Calculated properties

Formula  Symmetry  System  Method  Bulk modulus B [GPa]  measured
MnIrCoGe  F-43m  -  HSE06  182  -
Pr3CCl5  C2/c  -  r2SCAN+rVV10  39  -
Ca4Ag2ZnGa  R-3m  -  r2SCAN  40  -
ScNi2Zn  P4/mmm  in the TiNi2Zn lattice  LDA  218  -
ordered Ta0.5Nb0.5W2  P-3m1  -  r2SCAN  274  -
La3Y3ScSe8  R-3m  -  r2SCAN+rVV10  71  -
mercury selenide (HgSe)  R3m  in the CdSe lattice  r2SCAN  57  unstrained HgSe (zincblende, F-43m): bulk modulus = 50 GPa
ZnSc2GeN4  I-42m  -  PET-OMat-S (machine-learned potential)  139  -
AuInGa4Se8  P-42m  -  PBEsol  40  -
ZrTa2GaC2  P63/mmc  -  r2SCAN  213  -
KGaSnS4  I-4  -  SevenNet-l3i5 (machine-learned potential)  18  -
Mn2Pd3Cu2  C2/m  -  r2SCAN  149  -
LaAgPdIn  R3m  -  PET-OMat-S (machine-learned potential)  63  -
YZnF5  C2/c  -  r2SCAN  97  -
CeRhAs  Pnma  -  optB86b-vdW  106  bulk modulus = 70 GPa (250 K, synchrotron powder XRD in a diamond anvil cell to 2.5 GPa)
SnPb5Si4Ge2  Cm  -  MACE-MPA-0 (machine-learned potential)  42  -
Pt2Ga2Bi  I4/mmm  -  r2SCAN  122  -
AgZnGaTe3  Cm  -  r2SCAN  47  -
Ta2Nb4C3N3  P3m1  -  PBEsol  331  -
BeScAlTiO6  Pna2_1  -  r2SCAN  171  -
Ba2HfO4  Pbam  -  r2SCAN  107  -
Cu7V6O19  P-1  -  r2SCAN+U  151  -
Ca4Ti3O10  Pbca  -  r2SCAN  165  -
MgBe2Te3  Cc  -  r2SCAN+rVV10  52  -